Calculated properties

## monoclinic VNaO<sub>2</sub>F<sub>2</sub> (space group P2<sub>1</sub>)
DFT (r2SCAN) results
second-order elastic constant C<sub>46</sub>: 1.4 GPa

## tetragonal RhNi<sub>3</sub>Sr<sub>2</sub>Ge<sub>4</sub> (space group P-4m2)
DFT (r2SCAN) results
magnetic moment: 0.0 μB/atom

## Cmcm Hf<sub>3</sub>AlN(021) on top of Pm-3m TbZn(110)
r²SCAN+rVV10 results
work of separation (WoS): 2.85 J/m^2
shortest distance across the interface: 2.47 angstrom
CPD: 0.572 eV

## orthorhombic AlLa<sub>3</sub>Se<sub>6</sub> (space group Cmc2<sub>1</sub>)
hybrid DFT (HSE06) results
calculated band gap E<sub>g</sub>: 2.6 eV

## D03 GaFe<sub>3</sub>
r²SCAN+DMFT at 600 K with a fixed double counting results
minimum of the magnetic-ion character at the VBM and at the CBM (DMFT, 0 if gapless or if the gap is set by a wide band): 0.00 %
mean long-time local moment on iron in dynamical mean-field theory: 1.41 μ_B

## CaBiAlO4 (space group Cmcm)
DFT (r2SCAN) results
ρ<sub>calc</sub>: 5.69 g/cc

## orthorhombic In<sub>6</sub>Ba<sub>4</sub>O<sub>13</sub> (space group Iba2)
DFT (r2SCAN) results
second-order elastic constant C<sub>11</sub>: 190 GPa
second-order elastic constant C<sub>12</sub>: 90.1 GPa
second-order elastic constant C<sub>13</sub>: 63.6 GPa
second-order elastic constant C<sub>22</sub>: 166 GPa
second-order elastic constant C<sub>23</sub>: 83.5 GPa
second-order elastic constant C<sub>33</sub>: 195 GPa

## trigonal PuLi<sub>2</sub>Cs<sub>3</sub>Br<sub>9</sub> (space group P-3m1)
r²SCAN+rVV10 shifted to the HSE06 gap results
calculated blueshift of the absorption onset from the bandgap: 0.41 eV
energy at which direct absorption first reaches 10 per micrometre: 4.49 eV
direct absorption coefficient at 589 nm: 3.8 per μm
ideal solar cell efficiency η (thickness L = 0.5 μm, direct absorption): 22.1 %

## orthorhombic Sm<sub>4</sub>O<sub>4</sub>Se<sub>3</sub> (space group Amm2)
hybrid DFT (HSE06) results
remark: 4f levels left out
calculated band gap E<sub>g</sub>: 2.1 eV
expt.: optical gap = 1.9 eV (roughly, at an unstated temperature, by diffuse reflectance)

## Tl3Bi3PuS8 (space group R-3m)
r²SCAN+rVV10 results
E<sub>hull</sub>: 27 meV/atom
crystal binding energy relative to isolated atoms: 3.61 eV atom⁻¹
ρ<sub>calc</sub>: 6.85 g/cc
DFT+SOC formation energy: -0.651 eV atom⁻¹

## tetragonal MgGeBi<sub>2</sub> (space group I-42d)
DFT (PBEsol) results
wavenumber of the lowest-lying optical phonon at the Brillouin zone centre (negative if imaginary): 10.53 1/cm

## hexagonal Al<sub>2</sub>Zr<sub>6</sub>P (space group P-62m)
r²SCAN+D3(BJ) results
mean density of states in a window of roughly ±0.4 eV centred on E<sub>F</sub>: 0.916 states/eV per atom

## La5Pb3 (space group P63/mcm)
DFT (r2SCAN) results
Curie temp.: 317 K
mean-field estimate of the ordering temperature: 512 K
Curie-Weiss temperature θ<sub>CW</sub>: 450 K
spin-wave bandwidth: 955 meV

## rhombohedral PuIn<sub>2</sub>RbI<sub>6</sub> (space group R3)
r²SCAN+U results
main component V<sub>zz</sub> of the EFG tensor at Rb: 1.15 ×10²¹ V/m²
EFG asymmetry (Rb): 0.25
magnitude of e²qQ/h at the Rb site: 3.70 MHz
highest NQR transition frequency for Rb: 1.87 MHz

## cubic ZnBe<sub>3</sub>Te<sub>4</sub> (space group P-43m)
DFT (PBEsol) results
ΔH<sub>f</sub>: -0.4 eV atom⁻¹

## cubic Au<sub>4</sub>K<sub>3</sub>Cs (space group Im-3m)
DFT (PBEsol) results
Hill shear modulus: 9.24 GPa
E<sub>VRH</sub>: 23.54 GPa
largest normal-mode wavenumber at the simulation cell's Brillouin-zone center: 114.4 1/cm
ΔH<sub>mix</sub> relative to CsAu (Pm-3m) and KAu (Pm-3m): 18.07 meV/atom
VRH Poisson's ratio: 0.275
longitudinal sound velocity v<sub>l</sub> (polycrystalline): 2.073 km/s

## Sn2PtSe6 (space group P-31m), -0.75% biaxial strain in the (0001) plane
DFT (LDA) results
wavenumber of the lowest-lying optical phonon at the Brillouin zone centre (negative if imaginary): 48.44 1/cm

## orthorhombic Cd<sub>4</sub>AuRhLa<sub>2</sub> (space group Amm2)
DFT (r2SCAN) results
ΔH<sub>f</sub>: -0.6 eV atom⁻¹

## triclinic PtNi<sub>5</sub>Ti<sub>6</sub> (space group P-1)
DFT (r2SCAN) results
3d-projected electron count per Ti site in the occupied bands: 2.9
band center ε_3d − E<sub>F</sub> of occupied Ti states: -2.14 eV
3d-projected electron count per Ni site in the occupied bands: 8.8
band center ε_3d − E<sub>F</sub> of occupied Ni states: -2.39 eV
5d-projected electron count per Pt site in the occupied bands: 8.9
band center ε_5d − E<sub>F</sub> of occupied Pt states: -4.57 eV

## B2 AgY
optB86b-vdW results
ΔH<sub>f</sub>: -0.4 eV atom⁻¹
expt.: formation enthalpy = -0.278 eV/atom

## β-Cs<sub>2</sub>I<sub>4</sub>O<sub>11</sub>
hybrid DFT (HSE06) results
calculated minimum direct band gap: 4.42 eV
calculated electronic band gap E<sub>g</sub> with SOC included: 4.26 eV
calculated lowest direct energy gap with spin–orbit effects: 4.35 eV

## triclinic C<sub>16</sub>H<sub>14</sub>N<sub>4</sub>O<sub>3</sub>S (space group P-1)
r²SCAN+rVV10 results
electron density-of-states effective mass: 6.1 m₀
N<sub>c</sub> at 300 K: 3.8e+20 per cm³
energy difference between the first and second conduction bands: 0.20 eV
effective mass of holes: 18 m₀
m<sub>h</sub>* (DOS): 8.9 m₀
N<sub>V</sub> (300 K): 6.6e+20 per cm³

## rhombohedral W<sub>2</sub>GaCuO<sub>6</sub> (space group R3), (0001) biaxial strain, ε = +0.8%
DFT (PBEsol) results
wavenumber of the lowest-lying optical phonon at the Brillouin zone centre (negative if imaginary): -178.2 1/cm

## Tl2PuTa3O12 (space group R-3m)
DFT (r2SCAN) results
electron effective mass: 1.80 m₀